DFT results

- BeZn2S2Se [I-4m2]: DD-r2SCANH theoretical bandgap energy 4.0 eV
- Sr2HfGeO6 [P4/mmm]: r²SCAN B_0 178 GPa
- Zr6Ni16Ge7 [Fm-3m]: r²SCAN mass density 8.56 g cm⁻³, E_compound − E_competing phases -29 meV per atom, cohesive energy E_c 5.28 eV/atom, density of states at the Fermi level 0.58 per eV per atom
- CaRuO3 [R-3]: r²SCAN stiffness matrix element C11 249 GPa, stiffness matrix element C12 155 GPa, stiffness matrix element C13 93.6 GPa, stiffness matrix element C33 182 GPa, stiffness matrix element C44 56.7 GPa, stiffness matrix element C14 5.5 GPa
- non-crystalline In–Se (11 at.% In and 89 at.% Se): r2SCAN+rVV10 (remark: a learned potential made the glass; its conductivities tend to be high) amorphous limit of thermal conductivity (Cahill–Pohl) at room temperature 0.25 W m⁻¹ K⁻¹, Cahill-Pohl minimum thermal conductivity at high temperature 0.25 W m⁻¹ K⁻¹, longitudinal sound velocity 2.14 km s⁻¹, shear wave speed 1.15 km s⁻¹
- SrAs2O4 [C2/m]: r2SCAN+rVV10 principal EFG component V_zz at the Sr site 3.86 ×10²¹ V/m², asymmetry parameter of the electric field gradient at Sr 0.93, magnitude of e²qQ/h at the Sr site 28.5 MHz, highest-frequency Sr NQR line 4.40 MHz
- Rb3Co2F7 [I4/mmm]: r2SCAN+U theoretical bandgap energy 3.9 eV
- Lu2Te3 [Fddd]: r2SCAN+rVV10 G 27.0 GPa, Young's modulus E 65.6 GPa, Poisson coefficient 0.22, mass density 7.49 g cm⁻³, bulk modulus B 38.5 GPa, universal anisotropic index 0.21 [measured: density 7.8 g/cm³ (orthorhombic, 298 K)]
- BaAg2Si2 [I4/mmm], -2% biaxial strain in the (110) plane: GGA-PBEsol (remark: without LO-TO splitting) highest optical phonon frequency at Γ 372 cm^-1
- A-La2O3, N substituting for O adjacent to Zr substituting for La: HSE06 (remark: the host may rearrange around N_O–Zr_La(+5); N_O–Zr_La(+5) may not be converged; N_O(+4) may not be converged) E_bind for (N_O–Zr_La)^{5+} from N_O^{4+} + Zr_La^{+} (energy released on pairing) 0.47 eV
- vacancy-ordered double perovskite Cs2PtI6: r2SCAN+rVV10 Cs-projected ⟨ω_ph⟩ 52 cm^-1, Pt-projected ⟨ω_ph⟩ 131 cm^-1, I-projected ⟨ω_ph⟩ 80 cm^-1
- Li3BiO4 [I-43m]: HSE06 formation energy -1.5 eV/atom
- W5Re2C7 [Amm2]: GGA-PBEsol total magnetic moment per atom 0.0 μB/atom
- RbCeHgTe3 [Cmcm]: r2SCAN+rVV10 electron mass parallel to the a-axis 0.20 mₑ, conduction-band effective mass along c 0.33 mₑ, effective electron mass in the b direction 0.54 mₑ
- TaZn5 [P-62m]: r²SCAN mean atomic volume 15 A^3/atom
- α-LiAlO2 [R-3m]: r²SCAN formation energy -3.0 eV/atom [measured: LiAlO2 (P41212): formation enthalpy -1190 kJ/mol (298 K, Kubaschewski's thermochemical tables)]
- Co4Pt [I4/m]: r²SCAN stiffness matrix element C16 -32.5 GPa
- Nd2NF3 [C2/m]: r²SCAN (remark: 4f levels left out) energy above the ground-state hull 0.0 meV per atom, mass density 6.38 g cm⁻³
- Rb2Si2O5 [P-43m]: r²SCAN total magnetic moment per atom 0.0 μB/atom
- Ba2HfO4 [I4/mmm], negative charge carriers (e⁻): HSE06 + spin-orbit coupling maximum power factor divided by relaxation time at room temperature 7.0 ×10¹⁰ W/(m K² s), maximum power factor divided by relaxation time at 600 K 26 ×10¹⁰ W/(m K² s), maximum power factor divided by relaxation time at 900 K 48 ×10¹⁰ W/(m K² s)
- Ta0.75V0.25 [Im-3m], random alloy: r²SCAN heat of mixing 45.1 meV per atom, ΔH_mix/[x(1 − x)] 0.240 eV per shared site, mass density 14.54 g cm⁻³, excess volume relative to Vegard's law 1.2 %
- YMg2Si2 [I4/mmm]: r²SCAN L* (CIELAB colour) 76, colour parameter a* 0.00, CIE 1976 b* coordinate 1, chroma in the CIE L*a*b* colour space 1
- YbNi4Au [F-43m]: r²SCAN ε_2 at 0.5 eV excluding the intraband (Drude) term 67, ε_2 at 0.75 eV excluding the intraband (Drude) term 47, ε_2 at 1 eV excluding the intraband (Drude) term 54, ε_2 at 1.25 eV excluding the intraband (Drude) term 40, ε_2 at 1.5 eV excluding the intraband (Drude) term 35, ε_2 at 2 eV excluding the intraband (Drude) term 22
- Sc3ZrO6 [P21/m]: r²SCAN ε_2 at 0.5 eV excluding the intraband (Drude) term 0.34, ε_2 at 0.75 eV excluding the intraband (Drude) term 0.81, ε_2 at 1 eV excluding the intraband (Drude) term 1.6, ε_2 at 1.25 eV excluding the intraband (Drude) term 3.7, ε_2 at 1.5 eV excluding the intraband (Drude) term 5.1, ε_2 at 2 eV excluding the intraband (Drude) term 3.8